CaMg2Bi2 (P-3m1), -0.75% biaxial strain in the (0001) plane
functional: r2SCAN
frequency of the lowest Γ-point optical mode (negative values denote imaginary frequencies): 59.29 cm-1
isotropic average of the lattice thermal conductivity tensor at 300 K: 4.971 W/(m K)
lattice thermal conductivity perpendicular to the c axis at 300 K: 4.968 W/(m K)
c-axis phonon thermal conductivity κ$_{ph}$ at T = 300 K: 4.979 W/(m K)
mean κ$_{lat}$ of the monoisotopic crystal at T = 300 K: 5.001 W/(m K)
experimental value: unstrained CaMg2Bi2 (P-3m1): thermal conductivity 2.91 W/(m K) (polycrystal, 295 K, less the electrons' part, measured total less Wiedemann-Franz electronic part); unstrained CaMg2Bi2 (P-3m1): thermal conductivity 2.9 W/(m K) (polycrystal, 302 K, less the electrons' part)

D019 Fe3Sn (P63/mmc), +1% uniaxial strain along [1-100], other dimensions held
functional: PBEsol
frequency of the lowest Γ-point optical mode (negative values denote imaginary frequencies): 106.7 cm-1

AlGa$_{2}$InAs$_{4}$ (C2/m)
functional: PBEsol
frequency of the lowest Γ-point optical mode (negative values denote imaginary frequencies): 57.17 cm-1

Pd2CuSn4 (R-3m)
functional: PET-OMAD-S (machine-learned potential)
frequency of the lowest Γ-point optical mode (negative values denote imaginary frequencies): 58.00 cm-1

Fe6Ga2N (Fm-3m)
functional: MACE-MPA-0 (machine-learned potential)
frequency of the lowest Γ-point optical mode (negative values denote imaginary frequencies): 106.1 cm-1

Cu$_{2}$CdGeTeSe$_{3}$ (Cm)
functional: PET-OMat-S+D3(BJ) (machine-learned potential)
frequency of the lowest Γ-point optical mode (negative values denote imaginary frequencies): 33.45 cm-1

V$_{2}$AuScO$_{7}$ (C2)
functional: PET-OMat-S+D3(BJ) (machine-learned potential)
frequency of the lowest Γ-point optical mode (negative values denote imaginary frequencies): 80.24 cm-1

IrGe$_{2}$ (Fm-3m)
functional: HSE06
frequency of the lowest Γ-point optical mode (negative values denote imaginary frequencies): 169.3 cm-1

AuF$_{2}$ (Cmce), +2% uniaxial strain along [001]
functional: vdW-DF2
remark: doubtful: the differences between the cells may be largely numerical noise or rounding
frequency of the lowest Γ-point optical mode (negative values denote imaginary frequencies): 49.34 cm-1